First-principles data

- K2USb2S6 (C2/m, monoclinic): r²SCAN+rVV10 DOS effective mass m_d* of the conduction band 9.8 m₀, CB effective density of states at room temperature 7.7e+20 cm⁻³, energy of the next same-spin conduction band above the lowest conduction band 0.00 eV, effective hole mass 13 m₀, DOS effective mass m*_DOS (holes) 8.0 m₀, effective density of states at the valence band edge at room temperature 5.7e+20 cm⁻³
- KMn5S8 (P-1): HSE06 computed smallest direct gap 1.11 eV
- Au2PdIn (I-4m2): SevenNet-0 (machine-learned potential) bulk modulus B_0 128 GPa
- C30H22Co2N4O10 (P-1, triclinic): r²SCAN+rVV10 effective mass of electrons 35.00 m₀
- gallium(III) sulfide (C2/m, monoclinic): r²SCAN+rVV10 E_exf 14.1 meV/Å², E_exf 35 meV/atom, exfoliation energy relative to a lower-energy bulk stacking 15.7 meV/Å², monolayer ionization energy 6.13 eV
- Ba3Mn2WO9(10-11) (P-3m1, trigonal), outermost layer MnO2, subsurface BaO: r2SCAN E_vac − E_F 4.2 eV
- beta-tungsten diphosphide, -2% isotropic strain within the (001) plane: PBEsol volume 14 Å³/atom [observed: unstrained WP2 (Cmc21): volume 14.64 Å³/atom (diffraction)]
- K3SbSe3 (P213), at 300 K: r²SCAN+rVV10 κ_ph 0.41 W/mK, lattice thermal conductivity κ_pure of isotopically pure material 0.42 W/mK, lattice contribution to the thermal conductivity with 100 nm grains 0.37 W/mK, thermal diffusivity due to phonons 0.34 mm²/s, isochoric heat capacity Cv 1.23 MJ/(m³ K), heat-capacity-weighted anharmonic linewidth-to-frequency ratio in percent 4.5
- Al2SbAs (P-4m2), at 600 K: r²SCAN+rVV10 a-axis lattice thermal conductivity 22 W/mK, κ_ph ∥ b 22 W/mK, c-axis phonon thermal conductivity k_ph 18 W/mK
- Ag2ZnSiO4 (C2/m, monoclinic): MACE-MPA-0 (machine-learned potential) formation enthalpy -1.5 eV/atom
- Cd2Hg2STe3 (P3m1), +1% biaxial strain in the (0001) plane, other dimensions held: HSE06 computed direct gap E_g,dir 0.254 eV, energy relative to the unstrained structure 1.925 meV/atom, mean in-plane stress σ_∥ (positive = tensile) 0.917 GPa
- In4Se3S2 (C2/m, monoclinic): r²SCAN+rVV10 wavelength of the dip in R(λ) 680 nm, dip reflectance 12 %
- hexagonal YGaO3 (P63cm): r2SCAN energy spacing of the two uppermost valence bands 0.00 eV
- LiAlBr4 (P-42c): r2SCAN r2SCAN band gap before spin-orbit correction 5.05 eV
- CeIrIn (P-62m): r2SCAN Fermi-level density of states g(E_F) in the presence of SOC 1.26 per eV per atom
- Co2RhSe4 (P-1): HSE06 computed energy gap 0.0 eV
- InP(110) with a LiI(110) overlayer, coincidence cell 2: r²SCAN+rVV10 W_sep 0.657 J/m2, shortest film–substrate distance 2.57 Å, interface dipole Δ -0.405 eV
- ScMgAg2 (Fm-3m, cubic): r2SCAN C_abs/V of a small sphere in water (400–700 nm) 32 μm²/μm³, C_abs/V of a small sphere in water (700–1350 nm) 6.0 μm²/μm³
- Lu(IO3)F2 (C2, monoclinic): r2SCAN Lu-site V_zz -13.3 ×10²¹ V/m², electric field gradient asymmetry η at the lutetium nucleus 0.56, magnitude of C_Q(Lu) 1124 MHz, highest Lu NQR frequency 233 MHz, I-site V_zz -57.6 ×10²¹ V/m², electric field gradient asymmetry η at the iodine nucleus 0.04
- C9H6N3O7Tb (P-1): r²SCAN+rVV10 stiffness coefficient c24 -20.8 GPa, stiffness coefficient c25 1.4 GPa, stiffness coefficient c26 -8.4 GPa, stiffness coefficient c34 -12.8 GPa, stiffness coefficient c35 13.0 GPa, stiffness coefficient c36 -0.6 GPa
- ordered Nb0.75Ta0.25O2 (Pmmm, orthorhombic): LDA (remark: doubtful: it includes the strain energy of another functional's geometry) formation enthalpy -3.0 eV/atom
- InPO4(011) with a Ti(0001) overlayer: r²SCAN+rVV10 shortest film–substrate distance 2.03 Å, interface dipole Δ -0.39 eV
- Zr2Pd2GaBi (I-42d, tetragonal): r2SCAN hole effective mass in the ab plane 0.93 m₀, effective mass of holes in the c direction 0.98 m₀
- ordered Sc0.5Al0.5N (R-3m, rhombohedral): the study of doping limits (r²SCAN, against HSE06's band edges) p-type dopability limit above the valence band edge 0.07 eV, n-type dopability limit below the conduction-band minimum (CBM) -0.91 eV, larger of the n-type and p-type doping limits 0.07 eV
- ordered SnS0.25Se1.5Te0.25 (P3m1, trigonal): rVV10 lowest optical-branch frequency at the BZ center (negative for an imaginary mode) 14.47 1/cm
- hexagonal antiperovskite Ba3SbN (P63/mmc), O on Sb's site: r²SCAN+rVV10 with HSE06 band edges (remark: further charges may be stable) number of unpaired electrons (q = +1) 0.00, number of unpaired electrons (q = 0) 1
- SrTcH9 (P63/mmc, hexagonal): r2SCAN ΔE_hull 0.0 meV/atom, E_coh 2.92 eV/atom, ρ_calc 3.24 g/cm³
- Fe7Co (Immm): r2SCAN reflectivity (450 nm) 50 %, reflectivity (550 nm) 52 %, reflectivity (633 nm) 54 %, reflectivity (650 nm) 55 %
- Ir2GaAl (P4/mmm), (103) surface: PBEsol γ_surf 1.8 J/m2
- Y2Rh5AgB2 (P4/mbm, tetragonal): r2SCAN reflectivity (450 nm) 47 %, reflectivity (550 nm) 52 %, reflectivity (633 nm) 60 %, reflectivity (650 nm) 60 %
- SrTeCl6 (R-3, rhombohedral): r²SCAN+rVV10 shifted to the HSE06 gap lowest photon energy with direct absorption coefficient α_dir ≥ 1 μm⁻¹ 3.77 eV, computed absorption onset energy minus bandgap 0.00 eV, lowest photon energy with direct absorption coefficient α_dir ≥ 10 μm⁻¹ 3.83 eV, optical absorption coefficient for vertical transitions at a wavelength of 589 nm 0.00 per μm, maximum theoretical PV efficiency for a 0.5-micrometer-thick absorber (direct absorption only) 0.3 %
- KVCl6 (R-3, rhombohedral), lattice fixed to that of RbVCl6: r2SCAN lowest optical-branch frequency at the BZ center (negative for an imaginary mode) 37.80 1/cm